DFT results

[r2SCAN+SOC] tetragonal AlHg2AgSe4 (space group I-42m) (remark: The undoped crystal's own electrons and holes change the coefficient by 10 μV/K or more up to 10¹⁹ per cm³ at 600 K and up to 10²⁰ at 900 K, and the second set's often at heavier doping and lower temperature too. Those values, of which some even have their sign reversed, hang on the gap, and on giving electrons and holes the same relaxation time. r2SCAN usually makes a gap too narrow. HSE06 gives these bands a gap of 0.93 eV): intrinsic S at T = 300 K (DOS scattering model) = -612 μV K⁻¹, intrinsic S at T = 600 K (DOS scattering model) = -260 μV K⁻¹, intrinsic S at T = 900 K (DOS scattering model) = -155 μV K⁻¹
[HSE06] (100)-oriented cubic NiSi64 surface (space group P-43m), outermost layer 8 Si, subsurface 8 Si, 8 Si, 8 Si, 8 Si, 8 Si and NiSi8, from the bulk band edges: surface ionisation energy = 5.77 eV
[r2SCAN] hexagonal In2ZnRh (space group P63/mmc): interband ε_2 averaged over 800–2500 nm = 18
[r2SCAN] tetragonal Pd4Sc3Y (space group P4/mmm): bulk modulus B = 114 GPa
[r2SCAN] monoclinic In2AuAg6 (space group C2/m): Im ε_inter at ħω = 0.5 eV = 116, Im ε_inter at ħω = 0.75 eV = 39, Im ε_inter at ħω = 1 eV = 20, Im ε_inter at ħω = 1.25 eV = 13, Im ε_inter at ħω = 1.5 eV = 10, Im ε_inter at ħω = 2 eV = 10
[r2SCAN] MnScInS3 (space group Cmcm): volume dependence of the magnetic moment, ∂ln m/∂ln V = -0.02, bulk modulus −V(∂P/∂V) = 21.4 GPa
[PBEsol+DMFT] orthorhombic Cu2CoSc3 (space group Cmmm), neutral Sc vacancy (V(Sc)) (8-fold site), 24-atom cell: largest long-lived d-shell local moment in the paramagnetic state = 0.185 μ_B, highest instantaneous on-site magnetic moment of the d electrons = 1.420 μ_B
[r2SCAN] tetragonal Cu3YSr2O6 (space group P4/mmm): distance to the convex hull = 31 meV per atom, atomization energy per atom = 5.17 eV/atom, density = 5.55 g/cc
[HSE06] ThB4O8 (space group C2/c): volume = 8.6 Å3/atom
[HSE06] tetragonal Ag2BaS2 (space group I41/amd): lowest optical phonon frequency at Γ (imaginary shown as negative) = 26.44 cm^-1
[r2SCAN] Sr3Pd2Al3 (space group Pnma): average atomic basin volume of strontium from Bader analysis = 21.0 Å3, average atomic basin volume of palladium from Bader analysis = 35.2 Å3, average atomic basin volume of aluminum from Bader analysis = 23.9 Å3
[PET-OMat-S (machine-learned potential)] tetragonal CuAu2Ti (space group P4/mmm): elastic stiffness constant C44 = 76.39 GPa, Hill-averaged Poisson ratio = 0.396
[r2SCAN] tetragonal GaRh5Zr2B2 (space group P4/mbm): real part of the dielectric function at 633 nm = 4.1, imaginary part of the dielectric function at 633 nm = 23
[r2SCAN+rVV10] KCaCdBr5 (space group C2/c): magnitude of the Ca quadrupole coupling constant = 2.10 MHz, highest-frequency Ca NQR line = 0.447 MHz, V_zz(Cd) = -3.60 ×10²¹ V/m², electric field gradient asymmetry η at the cadmium nucleus = 0.73
[HSE06] wurtzite GaN (space group P63mc), C on Ga's site next to Ca on Ga's site (remark: shallow levels aren't counted): max. stable charge state = 1 e, min. stable charge state = 0 e
[r2SCAN] cubic PbCuSb (space group P213): calculated electronic band gap = 0.00 eV
[HSE06] α-CoV2O6 (space group C2/m), (010) surface, ending in half a plane of CoV2O6 over CoV2O6, from the bulk band edges: surface ionisation energy = 7.99 eV
[r2SCAN] orthorhombic In2AgMg2 (space group Amm2): Im ε_inter at ħω = 3 eV = 5.8, Im ε_inter at ħω = 5 eV = 1.4
[r2SCAN] monoclinic PtPd3La6Ge4 (space group C2): mean nearest-neighbour (NN) distance of palladium for a coordination number of 5 = 2.749 Å, mean nearest-neighbour (NN) distance of platinum for a coordination number of 5 = 2.744 Å
[TM] triclinic ZnCd2Te3 (space group P1), vanadium at the Zn position (site 2 of 2), 1 in 4 (remark: doubtful: it includes the strain energy of another functional's geometry): substitution energy E_sub = 1.24 eV
[r2SCAN+D4] rhombohedral Sb10Te3 (space group R-3m): volume = 31.6 Å3/atom [experiment: volume = 30.84 Å³/atom (293 K, diffraction)]
[HSE06+SOC] cubic PtBaSi (space group P213), mobile electrons: thermopower at 300 K for a doping level of 1e+18 cm⁻³ = 7 μV K⁻¹, thermopower at 300 K for a doping level of 1e+19 cm⁻³ = 7 μV K⁻¹, thermopower at 300 K for a doping level of 1e+20 cm⁻³ = 7 μV K⁻¹, thermopower at 300 K for a doping level of 1e+21 cm⁻³ = 2 μV K⁻¹
[r2SCAN] orthorhombic PbCs2O3 (space group Cmcm): energy spacing of the two uppermost valence bands = 0.00 eV
[PET-OMAD-S (machine-learned potential)] orthorhombic HgCdAs4 (space group F222): formation energy = 0.01 eV/atom